Calculated properties

With GGA-PBE, we obtain for Cr2K2S5 (space group Fdd2) a largest local moment of 1.55 μ_B, a saturation magnetic polarisation Js of 0.00 T and an energy change from FM to the most stable non-FM ordering of -10 meV per magnetic atom.
Calculations on PdCs2C2 (space group P-3m1) with GGA-PBEsol yield a mean atomic volume of 28.4 Å³ per atom. When PdCs2C2 (P-3m1) is measured, the volume is 29.02 Å³/atom (diffraction).
Calculations on H3O5LiSe (space group P1) with r2SCAN meta-GGA yield a maximum electromechanical coupling coefficient k_t² of 7.2 %, a highest longitudinal piezoelectric charge constant of 12.1 pC/N, a maximum longitudinal piezoelectric stress coefficient of 0.38 C/m2, a highest e31,f of a substrate-clamped film of 0.43 C/m2, a piezoelectric voltage coefficient g33 along the direction of its maximum of 258.0 mV m/N and a highest thin-film figure of merit for energy harvesting (e31,f²/ε) of 3.4 GPa.
Calculations on AlAuSc (space group P63mc) with GGA-PBEsol (remark: without LO-TO splitting) yield a highest phonon wavenumber at q = 0 (without LO–TO splitting) of 331 cm⁻¹.
With r²SCAN+U, we obtain for MnNi3Na3O8 (space group C2/m) a mean atomic volume of 10.4 Å³ per atom.
Calculations on Li5Ge2 (space group R-3m) with r2SCAN meta-GGA yield a net magnetization of 0.00 μB/atom.
With GGA-PBE, we obtain for CsNa2BO3 (space group Pmmn) a mass density of 3.76 g/cc, an energy above the lowest-energy combination of other phases of -8 meV atom⁻¹ and a cohesive energy of 4.57 eV atom⁻¹.
Calculations on Zn4Au4Na (space group P4/mbm) with r2SCAN meta-GGA yield a net magnetization of 0.00 μB/atom.
With rev-vdW-DF2, we obtain for ZrPI (space group C2/m) a mass density of 5.07 g/cc, an energy above the lowest-energy combination of other phases of 194 meV atom⁻¹ and an electronic density of states at the Fermi level N(EF) of 0.31 per eV per atom.
Calculations on Al2PAs (space group P3m1) (+3.6% biaxial strain in the (0001) plane) with GGA-PBE yield a mean atomic volume of 23.4 Å³ per atom.
Calculations on AcNaO2 (space group Pnma) with DD-r²SCANH with spin-orbit coupling yield a computed bandgap of 5.21 eV.
With r²SCAN+rVV10, we obtain for TiCr2O6 (space group P21) a net magnetization of 0.44 μB/atom.
With r²SCAN, from the optical spectrum, we obtain for SrCa2Pt (space group Cmcm) an intraband plasma frequency of 2.50 eV.
Calculations on Cd2Cs3I2Br5 (space group I4/mmm) with HSE06 hybrid DFT yield a computed bandgap of 2.48 eV.
Calculations on the (0001) face of A-type scandium sesquioxide (11.1 Å thick layer) with HSE06 hybrid DFT yield a computed lowest direct band-gap energy E_dir of 5.689 eV. When bulk Sc2O3 (Ia-3) is measured, the band gap is 5.7 eV.
With r²SCAN+rVV10, we obtain for LiIO2F2 (space group P21) an E_form of -1.54 eV atom⁻¹.
With GGA-PBE, we obtain for Bi3Y2LuO9 (space group P31m) an electron effective mass m* of 0.46 m_e.
Calculations on MnAgF3 (space group R-3c) (start: r²SCAN) with spin-polarised G₀W₀@r²SCAN (with PBE+U's spin-orbit coupling added) yield an Eg (r²SCAN+G₀W₀+SOC) of 3.43 eV and a CBM spin splitting (G0W0+SOC, r²SCAN starting point) of 0.00 eV.
Calculations on alpha-MoB2 (space group P6/mmm) (at 4 GPa) with GGA-PBEsol yield a change in cell volume of -1.208 %.
With GGA-PBEsol, we obtain for Mo2PbO6 (space group Fm-3m) (wavelength: 633, thickness: 10) a polarization-dependent reflectance difference (633 nm) of 0 points and a redness minus yellowness (a* − b*) of 32.
Calculations on ZrAsTe (space group Immm) with vdW-DF3-opt2 yield a mean atomic volume of 22.7 Å³ per atom.
Calculations on PF3 (space group P213) with r²SCAN+D4 yield a mean atomic volume of 18.0 Å³ per atom.
With r²SCAN+U, we obtain for MoTl2KF6 (space group Fm-3m) a computed smallest direct gap of 2.39 eV.
With r²SCAN+rVV10, we obtain for tungsten(V) oxytribromide (space group P-1) a mass density of 5.86 g/cc and a cohesive energy of 4.22 eV atom⁻¹. As measured, WOBr3 (phase not stated) has a density of 5.87 g/cm³.
Calculations on Sn2ClF7 (space group P-4m2) with r²SCAN+rVV10 yield a mass density of 4.04 g/cc, an energy above the lowest-energy combination of other phases of 25 meV atom⁻¹ and a cohesive energy of 3.92 eV atom⁻¹.
Calculations on normal spinel dimagnesium titanate (space group Fd-3m) with PET-OMAD-S (machine-learned potential) yield a mean atomic volume of 10.5 Å³ per atom.
Calculations on Tl2HgI4 (space group P21) with a learned potential, quasi-harmonic to first order, on a structure that the potential relaxed and DFT didn't yield a mean linear thermal expansivity at room temperature calculated with a machine-learned force field (MLFF) of 35.0 ppm/°C, a thermodynamic Grüneisen parameter at room temperature computed with a machine-learned interatomic potential of 1.50 and a MLIP-predicted isochoric thermal pressure coefficient at room temperature of 1.57 MPa/K.
Calculations on CaNbO4H (space group P21) with GGA-PBEsol yield a maximum longitudinal piezoelectric stress coefficient of 4.13 C/m2, a highest longitudinal piezoelectric charge constant of 60.9 pC/N, a piezoelectric voltage coefficient g33 along the direction of its maximum of 106.3 mV m/N, a largest shear component of the piezoelectric tensor dij of 145.7 pC/N, a piezoelectric d coefficient for hydrostatic loading of 9.9 pC/N and a maximum electromechanical coupling coefficient k_t² of 31.3 %.
With r2SCAN meta-GGA, we obtain for La3AlC (space group R3m) a net magnetization of 0.00 μB/atom.
With GGA-PBE, we obtain for SnGe5 (space group P3m1) an E_form of 0.04 eV atom⁻¹.
Calculations on platinum (space group Fm-3m) (uniaxial strain ∥ [110]: -1.6%) with r2SCAN meta-GGA yield a ρ(300 K) of 10.1 μΩ-cm. In the lab, unstrained Pt (Fm-3m) shows a resistivity of 9.81 μΩ cm (273 K, bulk metal).
Calculations on w-boron nitride (space group P63mc) with r²SCAN+D3(BJ) yield a computed lowest direct band-gap energy E_dir of 9.035 eV. Experimentally, BN (hexagonal (layered), P63/mmc) has a smallest direct gap of 6.42 eV (film, 300 K, photocurrent excitation spectroscopy).